Calculated properties

formula & symmetry & case & theory & remark & result & expt. \\
\hline
FeGeF$_{7}$ & P2/m, no. 10 & - & r2SCAN+U+rVV10 & - & total magnetic moment per atom 0.00 μ_B/atom & - \\
CrLiO$_{3}$F & C2/m, no. 12 & - & r²SCAN & - & ΔE$_{hull}$ 52 meV per atom; atomization energy per atom 4.53 eV atom⁻¹; crystallographic density D$_{x}$ 2.56 g/cm^3 & - \\
SnSTe & P$\bar{6}$m2, no. 187 & - & rVV10 & - & lowest zone-center optical phonon frequency (negative if imaginary) -60.37 cm-1 & - \\
CsCuS & Cmcm & at 300 K & r2SCAN+rVV10 & - & κ$_{L}$ ∥ a (within one 100 nm grain) 0.56 W/m·K; intragrain lattice thermal conductivity along b for a grain size of 100 nm 0.57 W/m·K; intragranular κ$_{lat}$ along the c axis (grain size 100 nm) 1.5 W/m·K & - \\
TiTaZnC & R3m & - & GGA-PBEsol & - & DOS within ~0.2 eV of E$_{F}$ 0.648 states/eV per atom; average Fermi velocity 3.147 10⁵ m/s; Voigt–Reuss–Hill shear modulus 87.92 GPa; aggregate Young's modulus Y (VRH) 223.0 GPa; c$_{11}$ 310.1 GPa; c$_{12}$ 89.24 GPa & - \\
Al$_{3}$Cu$_{3}$Ni & R3m, no. 160 & - & HSE & doubtful: it includes the strain energy of another functional's geometry & E$_{form}$ -0.19 eV atom⁻¹ & - \\
RuSrO$_{3}$ & C222$_{1}$, no. 20 & - & r²SCAN & - & plasma energy 1.65 eV; root-mean-square Fermi velocity 2.01 ×10⁵ m/s; bulk resistivity × electron mean free path 38.2 ×10⁻¹⁶ Ω m²; plasma frequency along the direction where it is lowest 1.22 eV; maximum Drude plasma frequency 1.91 eV; ρλ along the most favorable axis 28.6 ×10⁻¹⁶ Ω m² & RuSrO3 (Pnma): plasma energy = 3.41 eV (film, Drude-Lorentz fit to ellipsometry) \\
Ge2SeS & Pmc21 & V on Ge's site, site 2b at 0.5 0.36 0.25 & r2SCAN+rVV10 with HSE06 band edges & further charges may be stable & number of unpaired spins in charge state +1 2; number of unpaired spins in charge state 0 3; number of unpaired spins in charge state -2 3 & - \\
Pd$_{3}$Mg$_{2}$O$_{8}$ & C2/m, no. 12 & - & r²SCAN & - & band gap pressure coefficient 10.0 meV/GPa; calculated bandgap volume deformation potential α$_{V}$ -1.32 eV; calculated slope of the minimum direct gap vs. ln(V/V$_{0}$) -1.42 eV; bulk modulus (K) 133 GPa & - \\
Ga$_{3}$Sr$_{3}$Ge$_{2}$SbO$_{14}$ & P321, no. 150 & - & r²SCAN & - & calculated min. direct gap 4.03 eV; calculated band gap with SOC 3.91 eV & - \\
VZn$_{2}$O$_{4}$ & C2/m, no. 12 & - & r2SCAN+U & - & Zn phonon band center 178 cm-1; V phonon band center 290 cm-1; O phonon band center 439 cm-1 & - \\
CaP & P-62m & - & r2SCAN shifted to the HSE06 gap & - & ordinary refractive index at 589 nm 2.82; index of refraction for c-polarized light (589 nm) 3.72 & - \\
ScGa$_{17}$O$_{42}$As$_{6}$ & P1, no. 1 & - & r2SCANh & - & calculated bandgap energy 4.47 eV & - \\
Mg8Ir2Bi3 & Cmmm & - & r²SCAN & - & Fermi-level DOS projected onto Ir 5d orbitals (per eV per Ir atom) 0.28; Fermi-level DOS projected onto Bi 6s orbitals (per eV per Bi atom) 0.020; Fermi-level DOS projected onto Bi 6p orbitals (per eV per Bi atom) 0.62 & - \\
Cu$_{2}$Ti & Cmcm, no. 63 & - & LDA & - & DOS within ~0.2 eV of E$_{F}$ 0.569 states/eV per atom & - \\
pyrophyllite dehydroxylate (Al$_{2}$Si$_{4}$O$_{11}$) & - & - & r2SCAN+rVV10 & - & Al 3p electron count per atom (filled states) 0.7; barycentre of the filled part of the Al 3p band referenced to the valence band edge E$_{v}$ -4.16 eV; Si 3p electron count per atom (filled states) 0.9; barycentre of the filled part of the Si 3p band referenced to the valence band edge E$_{v}$ -5.83 eV; O 2p electron count per atom (filled states) 5.2; barycentre of the filled part of the O 2p band referenced to the valence band edge E$_{v}$ -3.85 eV & - \\
Ti5Ga & Cmmm & - & HSE & - & E$_{form}$ -0.18 eV atom⁻¹ & - \\
GaAu$_{6}$AgSr$_{2}$ & C2/m, no. 12 & - & r²SCAN & - & mean Bader atomic volume of strontium 20.2 Å³; mean Bader atomic volume of silver 21.3 Å³; mean Bader atomic volume of gold 26.6 Å³; mean Bader atomic volume of gallium 15.1 Å³ & - \\
Ti$_{3}$P$_{4}$ & Pnma, no. 62 & - & GGA-PBEsol & without LO-TO splitting & highest-frequency Γ mode without LO–TO splitting 477 cm-1 & - \\
SnPbYGe & Cmcm, no. 63 & - & LDA & - & bulk modulus K 66 GPa & - \\
trigonal SrZn$_{2}$As$_{2}$(0001)/hexagonal BN(0001) & - & - & r2SCAN+rVV10 & - & W$_{sep}$ 0.372 J/m^2; smallest cross-interface atomic separation 3.19 Å; interface dipole (ID) 0.604 eV & - \\
GaNiTm & Pnma, no. 62 & (100) facet, terminated by Tm over Ga & r²SCAN & - & surface energy per unit area 1.60 J/m^2 & - \\
C$_{2}$H$_{7}$N$_{3}$S$_{2}$ & P$\bar{1}$, no. 2 & - & r2SCAN+rVV10 & doubtful & reciprocal of the direction-averaged inverse hole effective mass 4.538 m₀ & - \\
ZrGeSb & P4/nmm, no. 129 & - & PBEsol+SOC & - & electrical resistivity at 300 K 21.0 μΩ·cm & - \\
ordered In$_{0.5}$Ga$_{0.5}$As$_{0.25}$P$_{0.5}$Sb$_{0.25}$ & P2, no. 3 & at a pressure of 0.5 GPa & SevenNet-l3i5 (machine-learned potential) & - & lowest zone-center optical phonon frequency (negative if imaginary) 64.17 cm-1 & - \\
SrLaIn & Pnma & - & r²SCAN & - & V$_{zz}$(Sr) 0.87 ×10²¹ V/m²; EFG asymmetry (Sr) 0.09; Sr NQCC (absolute value) 6.39 MHz; highest Sr NQR frequency 1.06 MHz; V$_{zz}$(La) -3.25 ×10²¹ V/m²; EFG asymmetry (La) 0.30 & - \\
MgGeTeO6 & P-31c & neutral O vacancy & r²SCAN & - & ΔM$_{tot}$ per vacancy 0.00 Bohr magnetons & - \\
KHBr$_{2}$ & R$\bar{3}$m, no. 166 & - & GGA-PBEsol & - & electron effective mass 0.43 m₀ & - \\
Li$_{3}$Au & Pm$\bar{3}$m, no. 221 & - & GGA-PBEsol & - & E$_{form}$ -0.34 eV atom⁻¹ & - \\
AgSO3F & P21 & O on F's site, site 2a at 0.26 0.12 0.53 & HSE & further charges may be stable & transition level ε(0/-) measured from the VBM 1.00 eV; transition level ε(0/-) measured down from the CBM 3.39 eV & - \\
IrSb3 & Im-3 & -1.6% biaxial strain in the (111) plane & r²SCAN & without LO-TO splitting & highest-frequency Γ mode without LO–TO splitting 219 cm-1 & - \\
PdSc$_{3}$N & Pm$\bar{3}$m, no. 221 & - & r²SCAN & - & closest Sc–N contact distance 2.19 Å; closest Sc–Pd contact distance 3.09 Å & - \\